Task: estimate the r2SCAN+rVV10 result for monolayer α-In2Se3 (tetrahedral In down) on Cu(110).
Answer: energy per unit area to separate the interface into unrelaxed slabs 0.904 J/m^2, monolayer–substrate separation 2.308 Å, work function Φ of the contact 4.484 eV and change in E_vac after adding the 2D layer 1.035 eV

Task: estimate the r2SCAN meta-GGA result for Co7Mn2Y3 (space group R-3m, rhombohedral).
Answer: elastic constant C11 167 GPa, elastic constant C12 97.1 GPa, elastic constant C13 81.2 GPa, elastic constant C33 214 GPa, elastic constant C44 37.6 GPa and elastic constant C14 17.0 GPa

When AlLa3 (Pm-3m) is measured, the superconducting temperature is 6.06 K (roughly, by heat capacity, on a single crystal).
Task: estimate the isotropic Eliashberg theory in r2SCAN result for AlLa3 (space group Pm-3m, cubic).
Answer: isotropic Migdal–Eliashberg critical temperature 16.0 K

Q: What does r2SCAN meta-GGA give for InRhLa (space group P31m, trigonal)?
A: The a-axis length is 7.648 Å and the c lattice constant is 4.130 Å.